Calculated properties

Task: estimate the r2SCAN result for Ti$_5$Ga$_2$As (space group Amm2).
Answer: D(E$_F$) 0.58 per eV per atom

Task: estimate the r2SCAN result for LaMn$_2$Si$_2$ (space group I4/mmm).
Answer: logarithmic derivative of the magnetic moment with respect to volume 0.69 and hydrostatic bulk modulus 86.6 GPa

Task: estimate the r2SCAN result for Y$_2$RhZn (space group P4/mmm).
Answer: D(E$_F$) 0.60 per eV per atom

Task: estimate the r2SCAN result for TiW$_3$N$_4$ (space group Pm$\bar{3}$m) (remark: has imaginary modes; without LO-TO splitting).
Answer: highest-frequency Γ mode without LO–TO splitting 425 1/cm

Q: What does r2SCAN+U give for La$_2$NiPdO$_6$ (space group C2/m)?
A: The mean atoms-in-molecules (AIM) basin volume for La is 17.6 Å³, the mean atoms-in-molecules (AIM) basin volume for Ni is 8.1 Å³, the mean atoms-in-molecules (AIM) basin volume for Pd is 10.5 Å³ and the mean atoms-in-molecules (AIM) basin volume for O is 11.4 Å³.

Q: What does r2SCAN+U give for CuFeV$_4$O$_{12}$ (space group C2) (remark: without LO-TO splitting)?
A: The highest-frequency Γ mode without LO–TO splitting is 944 1/cm.

Q: What does r2SCAN+rVV10 give for CuSe$_2$Br (space group P2$_1$/c)?
A: The modulus of the bromine nuclear quadrupole coupling e²Qq/h is 105 MHz and the Br NQR frequency ν$_{NQR}$ (highest line) is 57.6 MHz.

Q: What does PBEsol give for Na$_3$Sr$_3$P$_2$Sb (space group P$\bar{6}$2m)?
A: The electron effective mass is 0.19 m_0.

Task: estimate the rev-vdW-DF2 result for TiMoAl (space group P6$_3$/mmc) (remark: doubtful: it includes the strain energy of another functional's geometry).
Answer: formation energy per atom -0.3 eV per atom

Task: estimate the r2SCAN result for ScTi$_5$N$_4$ (space group C2/m).
Answer: interband ε$_2$ at 3 eV 12 and interband ε$_2$ at 5 eV 8.4

Task: estimate the r2SCAN and r2SCAN+rVV10 result for GaGeAsSe (space group P3m1) (remark: signs depend on the cell's orientation).
Answer: electronic part of the linear electro-optic coefficient r$_{33}$ -1.67 pm/V, electronic part of the linear electro-optic coefficient r$_{51}$ -1.21 pm/V, electronic part of the linear electro-optic coefficient r$_{13}$ -0.91 pm/V and electronic part of the linear electro-optic coefficient r$_{22}$ -0.69 pm/V

Task: estimate the HSE06 result for Ag$_3$SbTe$_3$ (space group R3c).
Answer: theoretical energy gap 1.2 eV

Q: What does HSE06 + SOC give for CB electrons in Mg$_4$P$_6$ON$_{12}$ (space group I$\bar{4}$3m)?
A: The S (600 K, doping 1e+18 cm⁻³) is -526 μV K⁻¹, the S (600 K, doping 1e+19 cm⁻³) is -329 μV K⁻¹, the S (600 K, doping 1e+20 cm⁻³) is -150 μV K⁻¹ and the S (600 K, doping 1e+21 cm⁻³) is -44 μV K⁻¹.

Task: estimate the r2SCAN result for ScBiO$_3$ (space group C2/m).
Answer: average distance between Sc and its 6 nearest neighbours 2.121 Å

Task: estimate the r2SCAN result for Ca$_{12}$Zn$_6$Ga (space group Im$\bar{3}$).
Answer: free-carrier plasma energy without interband screening 2.25 eV, energy of the lowest-lying plasmon 10.42 eV, −Re(ε)/Im(ε) at a wavelength of 633 nm 1.1, solar absorptance α$_s$ (opaque) 33 %, T$_{lum}$ (film thickness 10 nm) 42 % and average imaginary part of the interband relative permittivity (800–2500 nm) 39

Q: What does r2SCAN+rVV10 with HSE06 band edges give for 1L phosphorene on a molybdenum disilicide (110) electrode (remark: this method failed a lab check: a barrier's change between two contacts, against spectra)?
A: The n-type SBH is 0.524 eV and the p-type SBH is 0.994 eV.

Task: estimate the r2SCAN result for laurite (RuS$_2$) (at 300 K).
Answer: cubic-to-harmonic force ratio in percent at classical thermal displacements 9, % of heat-carrying phonon scattering from 4ph processes 2 and coherence contribution to lattice thermal conductivity in percent 1

Q: What does r2SCAN give for LaIrSbO$_6$ (space group P312)?
A: The m*$_{DOS}$ (electrons) is 6.7 m_0, the N$_c$ at room temperature is 4.3e+20 per cm³, the E(next same-spin CB) − E(lowest CB) is 2.44 eV, the absolute energy difference between the majority- and minority-spin conduction band edges is 2.34 eV, the hole effective mass m$_h$* is 3.2 m_0 and the effective hole mass for density of states calculations is 2.9 m_0.

Task: estimate the r2SCAN+rVV10 result for Im-3m Nb(110) on Ia-3 Gd2O3(110).
Answer: d$_{min}$ (film–substrate) 2.02 Å and interface dipole Δ 3.11 eV

Q: What does r2SCAN+rVV10 give for tricalcium tungstate (001)/strontium titanate (110), fit 2?
A: The interfacial work of separation is 1.54 J/m², the d$_{min}$ (film–substrate) is 1.87 Å and the interface dipole Δ is -2.20 eV.

Task: estimate the r2SCAN+U result for Na$_2$InNpCl$_6$ (space group R3).
Answer: net spin moment 0.4 Bohr magnetons per atom

Task: estimate the r2SCAN result for Sr$_3$Au$_4$P$_2$ (space group C2/m).
Answer: interband ε$_2$ at 3 eV 10 and interband ε$_2$ at 5 eV 7.0

Q: What does r2SCAN and HSE06 give for Gd7LuO12 (space group I212121)?
A: The static relative permittivity is 14.

Task: estimate the EAM (force field) result for A15 Mo3Pt (space group Pm-3n).
Answer: average volume per atom 16 Å³ per atom
In experiments on it, the volume is 15.50 Å³/atom (diffraction).

Q: What does r2SCAN give for the (100) surface of Mn4Pt2Cu2N (space group P4/mmm)?
A: The surface energy γ is 1.6 J/m².

Q: What does r2SCAN+D3(BJ) give for AgNCO (space group P2$_1$/m) (-4.5% uniaxial strain along [100])?
A: The wavenumber of the lowest-lying optical phonon at the Brillouin zone centre (negative if imaginary) is 31.16 1/cm.

Q: What does r2SCAN+rVV10 give for BaCu$_2$O$_2$ (001)/zinc selenide (100)?
A: The interfacial work of separation is 1.28 J/m², the d$_{min}$ (film–substrate) is 1.91 Å and the interface dipole Δ is -2.04 eV.

Task: estimate the HSE06 result for a chromium dopant on a silicon site (Cr$_{Si}$) in non-crystalline Al$_{0.25}$Si$_{0.125}$O$_{0.625}$ (mean over sites) (remark: this method failed its lab check; a learned potential made the glass; HSE06 spreads holes too much in silica; the carrier often lies away from the defect).
Answer: transition level ε(+/2+) measured down from the CBM 5.69 eV

Task: estimate the r2SCAN+rVV10 shifted to the HSE06 gap result for C$_{16}$H$_{19}$NO$_4$ (space group P2$_1$).
Answer: threshold energy for direct absorption of 1 per micrometer 3.89 eV, theoretical absorption onset relative to the band gap 0.00 eV, threshold energy for direct absorption of 10 per micrometer 3.98 eV, α$_{dir}$(589 nm) 0.00 per μm and ideal solar cell efficiency for a 0.5 μm thick absorber with direct absorption only 0.1 %

Q: What does r2SCAN give for SrCo$_{12}$B$_6$ (space group R$\bar{3}$m)?
A: The formation energy per atom is -0.2 eV per atom.

Q: What does r2SCAN give for Ba3Y2Ir2O12 (space group Pn-3m) (remark: the magnetic order is undecided)?
A: The net spin moment is 0.0 Bohr magnetons per atom.

Q: What does r2SCAN give for CaZrMn$_4$Si$_4$ (space group P4/mmm)?
A: The ratio of absorption cross-section to particle volume for a small sphere suspended in water at wavelengths of 400 to 700 nm is 15 μm²/μm³ and the ratio of absorption cross-section to particle volume for a small sphere suspended in water at wavelengths of 700 to 1350 nm is 4.8 μm²/μm³.